DFT results

trigonal trimagnesium diantimonide; r2SCAN+rVV10; band-gap shift per unit pressure: -30.1 meV/GPa; theoretical band gap volume deformation potential: 1.42 eV; bulk modulus −V(∂P/∂V): 47.3 GPa [observed: bulk modulus 38 GPa (trigonal CaAl2Si2-type, 300 K, equation of state fit to powder XRD)]